formula; theory; position of the strongest Raman peak above 50 cm⁻¹ (HSE06) [1/cm]; Raman scattering efficiency of the strongest peak above 50 cm⁻¹ (HSE06) [10⁻⁹ per cm and steradian]; HSE06-calculated total Raman efficiency S_tot for shifts above 50 cm⁻¹ without LO lines [10⁻⁹ per cm and steradian]; integrated intensity of the strongest Raman mode normalized to the total spectral area, calculated with HSE06 [%]; ω_max(Γ) in HSE06 without LO-TO splitting [1/cm]; lab value
rhombohedral CuFeO₂; HSE; 697; 984.4; 1284.1; 77; 697; highest zone-centre phonon 692 cm⁻¹ (delafossite 3R rhombohedral, single crystal, 300 K, polarized micro-Raman)